Calculated properties

DFT-PBEsol predicts that AlRhNiZn (space group Imm2) has an average volume per atom of 12.4 Å3/atom.
MACE-MPA-0 (machine-learned potential) predicts that IrAuS4 (space group P2/m) (ε_biax = +1.5% in the (001) plane) has an average volume per atom of 19.7 Å3/atom.
DFT (r2SCAN) predicts that Fe2Co2Pd4AsP3 (space group Fmm2) has an average volume per atom of 12.9 Å3/atom.
DFT (r2SCAN) gives AlIn2N2P (space group Imm2) an average volume per atom of 16.6 Å3/atom.
DFT-PBEsol predicts that Hf2Ti2Cr3N7 (space group R3m) (at 6 GPa) has an average volume per atom of 9.3 Å3/atom.
r²SCAN+U predicts that the random-alloy phase of Bi2FeAl3O9 (space group Pbam) has an average volume per atom of 12.4 Å3/atom.
r²SCAN+D3(BJ) predicts that HgSbAs (space group C2/m) has an average volume per atom of 27.0 Å3/atom.
r²SCAN+rVV10 gives K2TlNpTe4 (space group P2/m) an average volume per atom of 36.3 Å3/atom.
DFT (LDA) gives Sn2Ge3C (space group Imm2) an average volume per atom of 20.9 Å3/atom.
optB88-vdW gives RbKAu2C4 (space group P-4m2) an average volume per atom of 25.6 Å3/atom.
DFT (r2SCAN) predicts that Ca2MgAg3 (space group P63/mmc) has an average volume per atom of 22.7 Å3/atom.
PET-OMat-S (machine-learned potential) predicts that Zn2Cu3Ge (space group R-3m) has an average volume per atom of 13.9 Å3/atom.
Experimentally, ThP (Fm-3m) has a volume of 24.62 Å³/atom (diffraction). DFT (r2SCAN) predicts that ThP (space group Fm-3m) has an average volume per atom of 25.3 Å3/atom.
r²SCANh gives Ca4ZrN4 (space group C2/c) an average volume per atom of 16.6 Å3/atom.
DFT (r2SCAN) predicts that CrSnS2 (space group C2/m) has an average volume per atom of 20.9 Å3/atom.
DFT (r2SCAN) predicts that the random-alloy phase of V0.233W0.767B (space group Cmcm) has an average volume per atom of 10.1 Å3/atom.
r²SCAN+rVV10 predicts that CsRaP (space group Pnma) has an average volume per atom of 40.1 Å3/atom.
DFT (r2SCAN) predicts that Mo3PtN (space group Pm-3m) has an average volume per atom of 13.6 Å3/atom.
DFT (r2SCAN) predicts that GeSiO4 (space group I-4) has an average volume per atom of 15.3 Å3/atom.
MS-PBEl gives SrCu2 (space group Fd-3m) an average volume per atom of 19.7 Å3/atom.
DFT (r2SCAN) predicts that Pr2AgSi3 (space group Imm2) has an average volume per atom of 21.7 Å3/atom.
DFT (r2SCAN) predicts that Sc4NiGe8 (space group Pmm2) has an average volume per atom of 17.8 Å3/atom.
HSEsol gives TiCrMo (space group Imma) an average volume per atom of 14.5 Å3/atom.
DFT-PBEsol predicts that K2TaRuO6 (space group Fm-3m) (remark: not the ground state; doubtful: the cells may be in different spin or electronic states, so their differences needn't come from the stated change) has an average volume per atom of 12.1 Å3/atom.